First-principles data

PtTiGe (P-6m2, hexagonal) by PBEsol => E_form -0.82 eV atom⁻¹
hawleyite (cadmium sulfide) by the study of doping limits (r2SCAN, against HSE06's band edges) => depth of the n-type pinning level below the bottom of the conduction band -0.96 eV, p-type Fermi-level pinning energy above the valence-band maximum -0.05 eV
YHoCe2N4 (P2/m, monoclinic) by HSE06 (remark: 4f moments left out) => largest sphere-integrated Ce moment magnitude 0.85 μB
Sn2CrSe4 (Pbam, orthorhombic) by r²SCAN => elastic modulus c44 14.6 GPa, elastic modulus c55 2.6 GPa, elastic modulus c66 20.8 GPa
Rh2CoMg (P4/mmm, tetragonal) by r2SCAN + SOC => cobalt orbital moment m_orb for S ∥ c 0.066 μB, Co orbital magnetic moment (spin quantization axis along [110]) 0.068 μB
In5Ru2Zr4 (P2/m, monoclinic) by r²SCAN => mean imaginary part of the interband dielectric function from 800 to 2500 nm 41
pyrochlore Sc2Mn2O7 by HSE06 => calculated energy gap 2.95 eV
ZrTiCSe (P-6m2), neutral Se vacancy (next to 6 Zr), 32-atom cell by r²SCAN => average outward relaxation of the first-neighbor shell around the defect -0.008 Å, maximum displacement of a host atom from its unrelaxed position 0.043 Å
Ti5HfN5 (C2/m, monoclinic), Ti-site Zr (ZrTi) (site 1 of 3), 20% Zr substitution by HSE06 => density of states N(E) averaged over approximately EF ± 0.4 eV 0.329 states/eV per atom
Mg14NiCoO16 (Pmmm) by r2SCAN+U => principal EFG component Vzz at the Ni site -0.84 ×10²¹ V/m², Ni quadrupolar asymmetry parameter ηQ 0.28, magnitude of the Ni quadrupole coupling constant 3.31 MHz, highest Ni NQR frequency 1.68 MHz, principal EFG component Vzz at the Co site 10.8 ×10²¹ V/m², Co quadrupolar asymmetry parameter ηQ 0.12
molybdenum ferrite (C2/m, monoclinic) by r2SCAN+U (remark: the magnetic order is undecided) => largest atomic magnetic moment 3.73 μB, μ0M 0.15 T, energy change from FM to the most stable non-FM ordering -205 meV per magnetic atom [experiment: Fe2MoO4 (inverse spinel, Fd-3m): saturation moment per atom 0.0257 μB (0 K)]
CuThAsO (P4/nmm, tetragonal) by r²SCAN => bulk modulus K 134 GPa
Mg3Y2Sr (P4/mmm, tetragonal) by r²SCAN => 4d orbital population per Y atom (occupied states) 2.5, barycentre of the filled part of the Y 4d band referenced to the Fermi energy -1.03 eV
RuO2(110) on an AgCl(100) substrate by r2SCAN+rVV10 => shortest nearest-neighbour distance across the interface 2.24 Å, interface dipole (ID) 0.314 eV
Fe2O3 (Pna21) by r2SCAN+U and HSE06 (remark: signs depend on the cell's orientation) => piezoelectric strain tensor component d15 -9.3 pC/N, piezoelectric strain tensor component d24 -3.3 pC/N, piezoelectric strain tensor component d31 0.1 pC/N, piezoelectric strain tensor component d32 3.6 pC/N, piezoelectric strain tensor component d33 -4.6 pC/N
AuCu3-type Sn3U by HSE06 (remark: not the ground state; doubtful) => cell volume per atom 25.9 Å3/atom [experiment: volume 24.49 Å³/atom (diffraction)]
La2RuPt3Si4 (P-4m2) by r²SCAN => product of resistivity and electron mean free path along the least favourable axis 116 ×10⁻¹⁶ Ω m²
Ba2HfO4 (I4/mmm), K on Ba's site by DD-RSH-CAM => (0/1+) CTL above the VBM 1.30 eV, (0/1+) CTL below the CBM 4.79 eV, (1-/0) CTL above the VBM 1.74 eV, (1-/0) CTL below the CBM 4.35 eV
AgCe2P2N (C2/m, monoclinic) by r²SCAN => principal EFG component Vzz at the Ag site 19.5 ×10²¹ V/m², Ag quadrupolar asymmetry parameter ηQ 0.31, principal EFG component Vzz at the N site 0.47 ×10²¹ V/m², N quadrupolar asymmetry parameter ηQ 0.23, magnitude of the N quadrupole coupling constant 0.234 MHz, highest N NQR frequency 0.189 MHz
interface between RhGe and Si(111) by r2SCAN with HSE06 band edges => barrier height ΦBn 0.49 eV, barrier height ΦBp 0.63 eV
CsMoO2(NO3)3 (C2) by HSE06 => calculated energy gap 4.42 eV
AlAu2Zr3 (Fd-3m, cubic) by r²SCAN => bulk modulus K 132 GPa
CaGaO4B (Ccc2, orthorhombic), electron transport by HSE06 + SOC => largest ratio of power factor to scattering time at 300 K 3.0 ×10¹⁰ W/(m K² s), largest ratio of power factor to scattering time at 600 K 8.2 ×10¹⁰ W/(m K² s), largest ratio of power factor to scattering time at 900 K 15 ×10¹⁰ W/(m K² s)
Si2Ge3 (R-3m, rhombohedral) by r²SCAN => lowest optical-branch frequency at the BZ center (negative for an imaginary mode) 55.65 cm⁻¹, mean phonon thermal conductivity κph at a temperature of 300 K 42.57 W/m-K, phonon thermal conductivity perpendicular to the c-axis at 300 K 50.61 W/m-K, κph ∥ c at 300 K 26.49 W/m-K, average lattice thermal conductivity of the isotopically pure crystal at 300 K 47.85 W/m-K